composition	conventional cell volume (experimental) [Å³]
TlNi2S2 (I4/mmm, Z = 2, diffraction)	183.6
Pr2Ni7P4 (Pmn21, Z = 2, diffraction)	363.7
K2TcF6 (K2GeF6 type, P-3m1, 9 atoms per cell)	135.7
NaNdTiO4 (P4/nmm, Z = 2, single crystal, single-crystal X-ray diffraction)	181.2
Ba2Na3B6O12F (P63/m, 48 atoms per cell, 296 K, diffraction)	591.3
MgVO3 (Cmc21, 20 atoms per cell, diffraction)	278.1
Ca3SnO (Pm-3m, 5 atoms per cell, single crystal, 295 K, single-crystal X-ray diffraction)	112.5
Lu2Sn2O7 (Fd-3m, 88 atoms per cell, single crystal, single-crystal X-ray diffraction)	1093
Fe(OH)2 (hexagonal, P-3m1, 5 atoms per cell)	42.35
YbCu5 (P6/mmm, 6 atoms per cell, diffraction)	89.12
Na2S5 (Pnma, 28 atoms per cell, diffraction)	649.3
Al3Dy (high-temperature, HoAl3 type, R-3m, hexagonal axes, 60 atoms per cell)	1147
Cu2Se (cubic F-43m, F-43m, 12 atoms per cell)	199.2
NaSe (P63/mmc, 8 atoms per cell, X-ray rotation and powder photographs)	200.2
RbDy2CuSe4 (Cmcm, 32 atoms per cell, 153 K, diffraction)	829.9
AmO2 (fluorite, Fm-3m, Z = 4, 298 K)	155.7
Na (bcc, Im-3m, 2 atoms per cell, near the 23 K bcc-hcp transformation)	75.69
Cu2Te (cubic high-temperature, Fm-3m, Z = 4, high-temperature phase, above 568 C)	229.2
La (α, hP4, P63/mmc, 4 atoms per cell, 298 K)	150.1
FeHO2 (Cmcm, 16 atoms per cell, 295 K)	149
UBe13 (Fm-3c, Z = 8, 298 K, x-ray diffraction)	1080
Zr4Fe4Si7 (Co4Zr4Ge7 type, I4/mmm, Z = 4)	867.6
Zn4B6O13 (I-43m, 46 atoms per cell, 260 K, diffraction)	417.7
PbTiO3 (cubic perovskite, Pm-3m, 5 atoms per cell, 763 K)	62.57